Simulation summary

Calculations on Hf₃Ca/SiO₂ with r²SCAN (remark: a learned potential made the glass) yield a metal gate effective work function of 3.025 eV, a work function of the separated electrode of 2.656 eV and a work of separation W_sep without relaxation of 2.814 J/m².

Calculations on Tl2CeS2Br2 in I4/mmm with r2SCAN+rVV10 yield a density-of-states mass of conduction electrons of 35 m0, a 300 K effective density of conduction-band states NC of 5.1e+21 cm^-3, an energy of the next conduction band above the lowest one of 0.04 eV, a hole mass of 0.64 m0, a hole density-of-states effective mass of 1.7 m0 and a valence band effective density of states Nv at 300 K of 5.4e+19 cm^-3.

Calculations on Sr2IrPt3In4 in P-4m2 (on the lattice of Sr2IrPt3Al4) with r²SCAN yield a shear modulus (VRH average) of 23.97 GPa, a Young's modulus E in the Hill approximation of 69.09 GPa, an elastic tensor component C11 of 212.9 GPa, an elastic tensor component C12 of 168.9 GPa, an elastic tensor component C13 of 205.4 GPa and an elastic tensor component C33 of 260.3 GPa.

Calculations on AgPdIrF6 in P42nm with r²SCAN yield an EFG Vzz (Ag) of 3.26 ×10²¹ V/m² and an EFG asymmetry parameter η at the Ag site of 0.16.

Calculations on monoclinic Zr₃Ca₂O₈ in No. 12 with r²SCAN yield an E_form of -3.6 eV/atom.

With r2SCAN+rVV10, we obtain for tetragonal AgPd₃Ba₂Sb₄ in No. 115 an elastic constant C11 of 113 GPa, an elastic constant C12 of 51.2 GPa, an elastic constant C13 of 64.1 GPa, an elastic constant C33 of 112 GPa, an elastic constant C44 of 31.7 GPa and an elastic constant C66 of 27.1 GPa.

Calculations on orthorhombic Ba₃PN in No. 26 with r2SCAN+rVV10 yield a hole eff. mass (b direction) of 1.5 m0, a hole effective mass along the a axis of 1.8 m0 and a hole effective mass along the c axis of 2.8 m0.

With PBEsol with the coupling to phonons, we obtain for trigonal TcMo₂ in No. 164 an electronic specific heat coefficient γ of 20.79 mJ/(mol K²).

With r2SCAN with spin–orbit coupling, we obtain for trigonal Sr₂H₂S in No. 164 a valence-band spin splitting of 0.00 meV, a spin-splitting parameter α of the valence band of 0.00 eV Å, a spin splitting of the conduction band of 0.00 meV and a linear spin-splitting coefficient of the conduction band of 0.00 eV Å.

Experimentally, C26H34N4 (P-1) has a volume of 8.30 Å³/atom (173 K, diffraction). Calculations on triclinic C₂₆H₃₄N₄ in No. 2 with rVV10 yield a V/N of 8 Å³ per atom.

Calculations on cubic VAmSr₂O₆ in No. 225 with r²SCAN yield a density of states at the Fermi energy of 0.22 per eV per atom.

With r²SCAN, we obtain for tetragonal HgBeSi₂P₄ in No. 82 an E_form of -0.3 eV/atom.

With r²SCAN, we obtain for hexagonal Rh₃Sc₇ in No. 186 a N_3d(EF) of Sc in states/(eV·Sc atom) of 0.70 and a N_4d(EF) of Rh in states/(eV·Rh atom) of 0.13.

Calculations on the VAu₂/AlGaN₂(10-10) metal-semiconductor junction with r2SCAN with HSE06 band edges (remark: this method failed its lab check) yield an electron Schottky barrier of 1.63 eV and a hole Schottky barrier of 2.55 eV.

Calculations on YIrGa3 in P21/m with r²SCAN yield an Y 4d orbital occupancy per atom of 2.1, a mean energy of the filled yttrium 4d states measured from the Fermi level of -2.43 eV, an Ir 5d orbital occupancy per atom of 8.1, a mean energy of the filled iridium 5d states measured from the Fermi level of -2.95 eV, a Ga 4s orbital occupancy per atom of 1.1 and a mean energy of the filled gallium 4s states measured from the Fermi level of -6.72 eV.

With r²SCAN, we obtain for orthorhombic CoAs in No. 62 an As quadrupolar coupling magnitude of 78.3 MHz and a maximum arsenic nuclear quadrupole resonance (NQR) frequency of 42.4 MHz.

Calculations on LiGeTe2 in P-1 with r²SCAN yield an electronic band gap at the r2SCAN level without SOC of 0.61 eV.

With HSE06, we obtain for the Fe_In defect in monoclinic AlIn₃N₄ in No. 8 (Wyckoff site 2a, x = 0, y = 0, z = 0) a charge-state transition level (+1/0) referenced to the VBM of 0.08 eV and a charge-state transition level (+1/0) under the CBM of 1.33 eV.

Calculations on tetragonal Ti₂Ge in No. 129 with PBEsol yield a lowest zone-center optical phonon frequency (negative if imaginary) of 121.6 1/cm.

With r2SCAN+rVV10 with HSE06 band edges, we obtain for the Li_Cd defect in tetragonal Zn₂CdMg₂Te₅ in No. 119 (at the chemical potential limit most favorable to the defect) (remark: further charges may be stable) an energy of formation for net charge +1 with the electron chemical potential at the VBM of 1.38 eV, an energy of formation for net charge 0 with the electron chemical potential at the VBM of 0.99 eV and an energy of formation for net charge -1 with the electron chemical potential at the VBM of 1.21 eV.

Calculations on monoclinic C₆H₃ClN₂O₅ in No. 4 with r2SCAN+rVV10 yield an electron effective mass me* along the a direction of 1.9 m0, an electron effective mass along b of 8.6 m0 and a me* (⊥ ab) of 27 m0.

Experimentally, Hg6Cs2S7 (P42nm) has a volume of 27.62 Å³/atom (215 K, diffraction). Calculations on tetragonal Hg₆Cs₂S₇ in No. 102 with HSEsol yield a V/N of 27 Å³ per atom.

With r²SCAN, we obtain for monoclinic RuLa₈Ge₂ in No. 12 a density of states at the Fermi energy of 0.92 per eV per atom.

With r²SCAN, we obtain for tetragonal Ga₂Pd₂Sm in No. 139 a plasma energy ħω_p of 5.5 eV, a root-mean-square Fermi velocity of 0.58 ×10⁶ m/s, an electron–phonon coupling-weighted log-average phonon energy ħω_log of 9.6 meV, a root-mean-square phonon energy ħω_2 weighted by electron–phonon coupling of 13 meV, a λ⟨ω²⟩ of 99 meV² and a phonon energy at which the cumulative electron-phonon coupling λ(ω) reaches half its total of 10 meV.

With r²SCAN, we obtain for Y3ThBi4 in Cmmm a net spin moment of 0.0 μB per atom.

With r²SCAN, we obtain for monoclinic Al₃Ag₅Mg₂ in No. 12 a CIELAB lightness L* of 87, a CIE 1976 a* coordinate of 0.00, a b* coordinate in CIELAB colour space of -1 and a CIE 1976 a,b chroma of 1.

With r²SCAN, we obtain for tetragonal Tl₃Pr₅ in No. 140 a density of states at the Fermi energy of 0.69 per eV per atom.

With r²SCAN, we obtain for the V_C[0] defect (site 1 of 2) in triclinic Hf₅C₃Sn₂ in No. 2 (cell size N_atoms = 30) an average displacement of first-nearest-neighbor atoms away from the defect site of 0.065 Å and a largest displacement of a host atom of 0.076 Å.

Calculations on cubic In₄SbAs₃ in No. 215 with r2SCAN+rVV10 yield an elastic constant C11 of 78.4 GPa, an elastic constant C12 of 44.2 GPa and an elastic constant C44 of 35.0 GPa.

With r2SCAN+rVV10, averaged at 300 K, we obtain for rhombohedral AlScCO in No. 166 a direction-averaged hole mass of 0.57 m0.

With r²SCAN, we obtain for tetragonal AlCuGeSe₄ in No. 82 a B/G ratio of 1.61, a compressional wave velocity of 4.13 km/s, a vt of 2.41 km/s, an average sound speed v_avg of 2.67 km/s, a Debye temperature of 278 K and a lower limit of lattice thermal conductivity of 0.61 W/mK.

With r2SCAN+rVV10, we obtain for tetragonal Bi₃W in No. 129 a net spin moment of 0.0 μB per atom.